Al$_{20}$Ti$_2$La (space group Fd$\bar{3}$m) | revTPSS | lattice parameter a 14.641 Å [experimental value: a = 14.771 Å (298 K, diffraction)]
VWS3Se (space group P3m1) | rVV10 | lattice parameter a 3.252 Å | lattice parameter c 24.78 Å | calculated density 6.001 g/cm3 | mean NN distance 2.435 Å
NaNO$_2$ (space group Imm2) | r2SCAN+D3 | lattice parameter a 3.439 Å | length of lattice vector b 5.375 Å | lattice parameter c 5.479 Å [experimental value: a = 3.642, b = 5.375, c = 5.653 Å (diffraction, on the paper's own axes)]
L21 AlNi$_2$V | DFT-r2SCAN | lattice parameter a 5.748 Å | calculated density 6.830 g/cm3 | mean NN distance 2.489 Å [experimental value: a = 5.803 Å (experimental value quoted from da Rocha et al.)]
Al$_8$InSr$_5$ (space group R$\bar{3}$m) | DFT-r2SCAN | lattice parameter a 5.886 Å | lattice parameter c 36.02 Å
AlGa$_2$P$_2$As (space group Imm2), +2% biaxial strain in the (010) plane | DFT-r2SCAN | lattice parameter a 3.986 Å | length of lattice vector b 11.61 Å | lattice parameter c 5.636 Å | calculated density 3.861 g/cm3 | mean NN distance 2.391 Å | shortest center-to-vertex distance in the As coordination polyhedron 2.463 Å
MnPS$_3$ (space group C2/m) | LAK | lattice parameter a 6.139 Å | length of lattice vector b 10.636 Å | lattice parameter c 6.955 Å | angle β between lattice vectors a and c 106.90 degrees [experimental value: a = 6.05, b = 10.52, c = 6.8 Å (monoclinic layered, powder, 300 K, diffraction, on the paper's own axes)]
Ba$_2$RbP$_5$O$_{15}$ (space group Pc) | optB88-vdW | lattice parameter a 8.702 Å | length of lattice vector b 7.320 Å | lattice parameter c 13.880 Å | angle β between lattice vectors a and c 128.39 degrees
Sr2FeNiO6 (space group Fm-3m) | DFT-r2SCAN | lattice parameter a 7.592 Å
RbCl$_3$ (space group P$\bar{1}$) | DFT-HSE06 | lattice parameter a 6.236 Å | length of lattice vector b 7.153 Å | lattice parameter c 8.675 Å
Ga4Al3Sb7 (space group R3), Cd substituting for Ga (site 2 of 2), 1 in 8 | DFT-r2SCAN | lattice parameter a 11.53 Å | lattice parameter c 10.74 Å | ⟨d$_{NN}$⟩ (dopant site, 4-fold coordination) 2.774 Å | ΔV$_{atom}$/V$_{atom}$ 1.126 %
ZnCaP (space group C2/m) | DFT-HSE06 | lattice parameter a 9.820 Å | length of lattice vector b 4.074 Å | lattice parameter c 6.542 Å | calculated density 3.526 g/cm3 | mean NN distance 2.619 Å | β (conventional cell) 100.9 degrees
Tl$_6$YLu (space group P4/mmm) | DFT-r2SCAN | lattice parameter a 4.715 Å | lattice parameter c 9.420 Å | calculated density 11.82 g/cm3 | mean NN distance 3.318 Å | shortest center-to-vertex distance in the Lu coordination polyhedron 3.313 Å | distance from lutetium to the furthest atom in its first coordination sphere 3.334 Å
AlCo$_5$MoTa (space group Amm2) | DFT-r2SCAN | lattice parameter a 4.133 Å | length of lattice vector b 5.290 Å | lattice parameter c 8.732 Å
CrMoAs2 (space group Pmc21), at 4 GPa | DFT-r2SCAN | lattice parameter a 3.276 Å | length of lattice vector b 6.207 Å | lattice parameter c 5.804 Å | calculated density 8.379 g/cm3 | mean NN distance 2.438 Å | shortest center-to-vertex distance in the Cr coordination polyhedron 2.398 Å
CoRhTiGe (space group R3m), -0.8% biaxial strain in the (0001) plane | DFT-PBEsol | lattice parameter a 4.173 Å | lattice parameter c 10.34 Å | calculated density 9.019 g/cm3 | mean NN distance 2.556 Å | shortest center-to-vertex distance in the Co coordination polyhedron 2.552 Å | distance from cobalt to the furthest atom in its first coordination sphere 2.605 Å
hcp Tc (space group P63/mmc) | revPBE+D3 | lattice parameter a 2.718 Å | lattice parameter c 4.350 Å [experimental value: a = 2.74, c = 4.4 Å (cph)]
Pt$_2$SrBaGe$_6$ (space group Amm2), -0.5% uniaxial strain along [001] | DFT-r2SCAN | lattice parameter a 6.439 Å | length of lattice vector b 6.480 Å | lattice parameter c 10.12 Å | calculated density 8.268 g/cm3 | mean NN distance 2.683 Å | shortest center-to-vertex distance in the Ge coordination polyhedron 2.502 Å
Bi2ZnB2O7 (space group Pba2) | r2SCANh | lattice parameter a 10.810 Å | length of lattice vector b 10.998 Å | lattice parameter c 4.888 Å [experimental value: a = 10.823, b = 11.016, c = 4.884 Å (293 K, diffraction, on the paper's own axes)]
CaPS$_3$ (space group P2$_1$/c) | DFT-HSE06 | lattice parameter a 6.599 Å | length of lattice vector b 7.328 Å | lattice parameter c 11.16 Å [experimental value: a = 6.532, b = 7.281, c = 11.101 Å (on the paper's own axes)]
FeCuN (space group P4/nmm), at 4 GPa | DFT-r2SCAN | lattice parameter a 2.813 Å | lattice parameter c 7.649 Å | calculated density 7.321 g/cm3 | mean NN distance 1.974 Å | shortest center-to-vertex distance in the Fe coordination polyhedron 1.989 Å | distance from iron to the furthest atom in its first coordination sphere 2.192 Å
Sc$_5$Ge$_3$ (space group P6$_3$/mcm), +0.8% uniaxial strain along [1-100] | DFT-r2SCAN | lattice parameter a 7.980 Å | lattice parameter c 5.894 Å | calculated density 4.545 g/cm3 | mean NN distance 2.758 Å | shortest center-to-vertex distance in the Ge coordination polyhedron 2.723 Å | distance from germanium to the furthest atom in its first coordination sphere 3.411 Å [experimental value: unstrained Sc5Ge3 (hexagonal, P63/mcm): a = 7.94, c = 5.88 Å]
PdYBa$_2$O$_6$ (space group Fm$\bar{3}$m) | DFT-r2SCAN | lattice parameter a 8.347 Å
Sn$_4$S$_3$Se$_3$Te$_2$ (space group Pm) | r2SCAN+D3(BJ) | lattice parameter a 6.620 Å | length of lattice vector b 3.821 Å | lattice parameter c 12.60 Å